Calculated properties

| Compound | Space group | System | Functional | Remark | Result | lab value |
|---|---|---|---|---|---|---|
| hexagonal SnAuNd | P6_3/mmc | - | r²SCAN | - | real part of the dielectric function at 633 nm -3.3; Im(ε) at 633 nm 16 | - |
| triclinic Mo4La3O16F | P-1 | fluorine-on-oxygen antisite (F_O), most favourable growth environment for this defect, position 2i, (x, y, z) = (0.45, 0.83, 0.0) | r2SCAN with HSE06 band edges | - | energy of defect formation with the Fermi level at the gap centre -0.10 eV | - |
| KTl2NbO4 | Pmn21 | - | r2SCAN+rVV10 | - | energy cost of exfoliation per unit area (ΔE_exf) 13.4 meV/Å²; energy cost per atom of exfoliating a layer 38 meV/atom; E_exf (lower-energy stacking) 18.3 meV/Å²; ionization potential (IP) of the isolated layer 5.44 eV | - |
| monoclinic Co2BaSi2O7 | C2/c | - | r2SCAN+U | - | formation energy from the elements -2.6 eV atom⁻¹ | - |
| trigonal Al2AsSb | P3m1 | - | TASK | - | electron effective mass 0.17 m0 | - |
| hexagonal La10Ge3Te3 | P-62m | - | r²SCAN | - | ωp 2.15 eV; RMS Fermi velocity 3.02 ×10⁵ m/s; figure of merit ρ0λ 38.2 ×10⁻¹⁶ Ω m²; lowest Drude plasma frequency 1.65 eV; largest principal plasma frequency 2.89 eV; ρλ along the most favorable axis 24.7 ×10⁻¹⁶ Ω m² | - |
| orthorhombic SnLa3 | Pnma | spin-restricted | r²SCAN | - | atomic volume 36 Å³/atom | SnLa3 (Pm-3m): volume = 33.65 Å³/atom (diffraction) |
| orthorhombic WCaSr2N4 | Pmn2_1 | - | r²SCAN | - | pressure coefficient of the band gap dE_g/dP 41.1 meV/GPa; calculated change in band gap per unit volumetric strain -3.11 eV; calculated rate of change of the minimum vertical gap with the natural logarithm of volume 0.14 eV; modulus of hydrostatic compression 75.7 GPa | - |
| a-Si0.56B0.29Al0.15OxNy (N/(N+O) = 0.3) | - | - | r2SCAN+rVV10 | a learned potential made the glass; the cells have voids | specific heat capacity in the harmonic approximation at 500 K 1.03 J/g·K; specific heat capacity in the harmonic approximation at 600 K 1.11 J/g·K | - |
| Na3Mg2SbS6 | C2/m | - | a calculation of effective masses (r2SCAN on HSE06's structure, without spin-orbit coupling) | - | splitting between the top two valence bands at the VBM 0.38 eV | - |
| monoclinic Bi2Au2NaRb3 | Pm | - | r²SCAN | - | bandgap (r2SCAN, SOC not included) 0.90 eV | - |
| tetragonal Ga4Pt5Pd4 | I4/m | - | r²SCAN | - | free-carrier plasma energy without interband screening 3.79 eV; lowest of the three principal unscreened plasma energies 3.59 eV; negative of the ratio of the real to the imaginary part of the permittivity at 633 nm 0.28; percentage of solar radiation absorbed by an opaque slab 38 %; visible light transmission (VLT) through a 10 nm film 24 %; hyperbolic window width 0.00 eV | - |